Calculated properties

With r2SCAN+rVV10, we obtain for K<sub>3</sub>AgU<sub>3</sub>S<sub>8</sub> (R-3m, rhombohedral) a m<sub>h</sub> (∥ ab) of 3.5 m0.
With HSE06, we obtain for a La atom occupying a Ba lattice site (La<sub>Ba</sub>) in BaGaSnH (P3m1, trigonal) a (+/0) defect level above the top of the valence band of 0.82 eV and a (+/0) defect level below the bottom of the conduction band of 0.00 eV.
Calculations on CaSb3F15 (P212121) with r2SCAN + spin-orbit coupling yield a SOC-induced valence-band spin splitting of 0.00 meV and a spin-splitting energy ΔE (CB) of 8 meV.
Calculations on Cs2RbK2ReO6 (C2/m) with r²SCAN yield a zz component of the Cs electric-field-gradient tensor in its principal axis system of -17.4 ×10²¹ V/m², a Cs quadrupolar asymmetry parameter η<sub>Q</sub> of 0.48, a magnitude of e²qQ/h at the Cs site of 1.44 MHz, a maximum cesium nuclear quadrupole resonance (NQR) frequency of 0.302 MHz, a zz component of the Rb electric-field-gradient tensor in its principal axis system of -16.7 ×10²¹ V/m² and a Rb quadrupolar asymmetry parameter η<sub>Q</sub> of 0.41.
Calculations on NiWO<sub>4</sub> (P2/c, monoclinic) with r2SCAN+U (remark: without LO-TO splitting) yield a maximum zone-center phonon frequency (no LO-TO splitting) of 893 cm-1. In the lab, it shows a highest zone-centre phonon of 892 cm⁻¹ (monoclinic wolframite, single crystal, 300 K, polarized Raman scattering).
Calculations on Li<sub>3</sub>ClF<sub>2</sub> (Immm, orthorhombic) with r²SCAN yield an a-axis hole effective mass of 0.43 m0 and a hole effective mass along the b axis of 16 m0.
With r²SCAN, we obtain for ScNi4B4 (P42/nmc) a nearest-neighbour spacing d(B–B) of 1.72 Å, a first-neighbor distance r(Ni–B) of 2.05 Å and a first-neighbor distance r(Sc–Ni) of 2.79 Å.
Calculations on Bi6NbO12 (R-3) with r²SCAN yield a bulk modulus of 76 GPa.
Calculations on Pt<sub>3</sub>Cu (R-3m, rhombohedral) with r²SCAN yield an imaginary dielectric function ε<sub>2</sub> (interband only) at 0.5 eV of 112, an imaginary dielectric function ε<sub>2</sub> (interband only) at 0.75 eV of 64, an imaginary dielectric function ε<sub>2</sub> (interband only) at 1 eV of 39, an imaginary dielectric function ε<sub>2</sub> (interband only) at 1.25 eV of 30, an imaginary dielectric function ε<sub>2</sub> (interband only) at 1.5 eV of 24 and an imaginary dielectric function ε<sub>2</sub> (interband only) at 2 eV of 20.
Calculations on Hg3ZnS2Te2 (Pmm2) (-2.4% biaxial strain in the (001) plane) with PET-OMat-S+D3(BJ) (machine-learned potential) (remark: without LO-TO splitting) yield a maximum zone-center phonon frequency (no LO-TO splitting) of 262 cm-1.
Calculations on Pm-3m NdHg(100) on P4/nmm SnO(001) with r2SCAN+rVV10 yield a minimum interfacial distance of 3.41 Å and an interfacial dipole energy of -0.66 eV.
Calculations on Cs<sub>2</sub>BaCaZnSe<sub>4</sub> (Cm, monoclinic) (+2% biaxial strain in the (010) plane) with r²SCAN (remark: without LO-TO splitting) yield a maximum zone-center phonon frequency (no LO-TO splitting) of 257 cm-1.